{"compound": "F6NiPb2", "space_group": "I4/mmm, No. 139", "method": "r2SCAN meta-GGA", "maximum magnetic moment on an individual atom [μB]": 1.68, "magnetization [T]": 0.00, "magnetic energy difference ΔE = E_other − EFM (lowest-energy other order) [meV per magnetic atom]": -88}
{"compound": "S3TaZr", "space_group": "P6322, No. 182", "method": "HSE06 hybrid DFT", "computed minimum direct band gap [eV]": 0.42}
{"compound": "SnO", "space_group": "R3c", "method": "HSE06 hybrid DFT", "computed bandgap energy [eV]": 2.09, "expt.": "SnO (P4/nmm): band gap = 0.7 eV"}
{"compound": "AlRhTe", "space_group": "P-3m1", "system": "no spin", "method": "r2SCAN+rVV10", "mass per unit volume [g cm⁻³]": 6.34, "cohesive energy (E_coh) [eV/atom]": 4.53, "DOS at the Fermi level [per eV per atom]": 0.65}
{"compound": "AsAuK2", "space_group": "Cmcm, No. 63", "system": "gap: HSE06, wavelength: 589, thickness: 500", "method": "r2SCAN+rVV10", "computed Kane energy parameter of the lowest vertical band-to-band transition [eV]": 0.32}
{"compound": "CsSbZn", "space_group": "P63/mmc, No. 194", "method": "HSE06 hybrid DFT", "computed minimum direct band gap [eV]": 1.14}
{"compound": "Cs3F5Sn", "space_group": "Cmc21, No. 36", "method": "r2SCAN+rVV10", "mass per unit volume [g cm⁻³]": 4.73, "cohesive energy (E_coh) [eV/atom]": 3.96}
{"compound": "Cu2La4O4Se3", "space_group": "I4/mmm, No. 139", "method": "r2SCAN+rVV10", "mass per unit volume [g cm⁻³]": 6.67, "ΔE vs. competing phases [meV/atom]": 0, "cohesive energy (E_coh) [eV/atom]": 6.14}
{"compound": "Zn5S4Se", "space_group": "R3m", "system": "Cl substituting for S (site 2 of 4), 25% Cl", "method": "DFT (PBEsol)", "remark": "doubtful", "total spin magnetic moment of the cell [μB]": 0.156, "largest local spin magnetic moment μ_spin [μB]": 0.042}
{"compound": "Ag2KSiTe4", "space_group": "I-42m, No. 121", "method": "r2SCAN meta-GGA", "bulk modulus B [GPa]": 30}
{"compound": "RbLiHfF6", "space_group": "Cmcm", "method": "r2SCAN meta-GGA", "magnetic moment [μB per atom]": 0.00}
{"compound": "MgZnTe2", "space_group": "P-4m2", "method": "PET-OMAD-S (machine-learned potential)", "bulk modulus B [GPa]": 41}
{"compound": "AlMo2O8Tl", "space_group": "P-3m1, No. 164", "method": "r2SCAN+rVV10", "volume [Å³/atom]": 16.0}
{"compound": "SrZn2P2", "space_group": "P-3m1", "method": "r2SCAN meta-GGA", "mass per unit volume [g cm⁻³]": 4.55, "cohesive energy (E_coh) [eV/atom]": 3.14}
{"compound": "As2Fe", "space_group": "Pnnm, No. 58", "method": "DFT (PBEsol)", "Debye temperature ΘD from the average sound velocity [K]": 534.1, "expt.": "Debye temperature = 510 K (single crystal, calorimetric, specific heat)"}
{"compound": "AgNCO", "space_group": "R3m", "system": "on the lattice of NaNCO", "method": "r2SCAN meta-GGA", "computed Eg (direct) [eV]": 2.060}
{"compound": "CsAuPo", "space_group": "P63/mmc", "method": "r2SCAN meta-GGA", "ΔHf [eV/atom]": -0.67}
{"compound": "NbO2Br", "space_group": "Pnma", "system": "temperature: 300", "method": "Boltzmann equation in PET-MAD, on a structure that the potential relaxed and DFT didn't", "κC/(κP + κC) at 300 K (phonon BTE, ML potential) [%]": 3, "proportion of heat-carrying phonon scattering due to 4-phonon interactions at 300 K (Peierls-Boltzmann equation, machine-learning force field) [%]": 7, "cutoff MFP giving half of the total lattice thermal conductivity at 300 K by the BTE with a machine-learned force field [nm]": 28.2}
{"compound": "AlF2MoNaO4", "space_group": "P21/c, No. 14", "method": "HSE06 hybrid DFT", "computed bandgap energy [eV]": 5.59}
{"compound": "PbSb2O6-type CaO6Sb2", "space_group": "P-31m, No. 162", "method": "HSE06@PBE", "computed bandgap energy [eV]": 4.76, "expt.": "band gap = 3.6 eV (layered structure)"}
{"compound": "Li3Sb", "space_group": "Fm-3m", "system": "-1.6% uniaxial strain along [110]", "method": "MACE-MPA-0 (machine-learned potential)", "volume [Å³/atom]": 17.5, "expt.": "unstrained Li3Sb (Fm-3m): volume = 17.75 Å³/atom (diffraction)"}
{"compound": "CuNaRb2S2", "space_group": "Ibam, No. 72", "method": "r2SCAN+rVV10", "mass per unit volume [g cm⁻³]": 3.40, "ΔE vs. competing phases [meV/atom]": 44, "cohesive energy (E_coh) [eV/atom]": 3.21}
{"compound": "AgBK2Se4", "space_group": "P-1, No. 2", "method": "DFT (PBE)", "volume [Å³/atom]": 35.1}
{"compound": "Li", "space_group": "Im-3m, No. 229", "method": "DFT (PBEsol)", "bulk modulus B [GPa]": 14, "expt.": "bulk modulus = 13.3 GPa (single crystal, from single-crystal elastic constants)"}